K2Cd2SnP [Pmma] by DFT-r2SCAN => volume 30 Å³/atom
EuNaS2 [R-3m] by DFT-r2SCAN => volume 24 Å³/atom
WTaN [P3m1] by DFT-r2SCAN => volume 13 Å³/atom
In2GaScO6 [R3] by DFT-PBE => volume 13 Å³/atom
Ti2CGa MAX phase by DFT-PBEsol => volume 13 Å³/atom
Al3Ni4Si [R3] by DFT-PBE => volume 12 Å³/atom
TiSn3S4Te3Se [Cm] by DFT (LDA) => volume 26 Å³/atom
GaLuGe [Cmcm] by DFT-r2SCAN => volume 19 Å³/atom
RhLaSi3 [I4mm] by PET-MAD-S 1.6 (machine-learned potential) => volume 18 Å³/atom
TlZnC3N3 [R-3c] by DFT-r2SCAN => volume 21 Å³/atom
beta-Li3N [P6_3/mmc] by DFT-PBEsol => volume 8 Å³/atom; vs measured: Li3N (P6/mmm): volume 11.36 Å³/atom (diffraction)
Zr6As2O [C2/m] by DFT-r2SCAN => volume 19 Å³/atom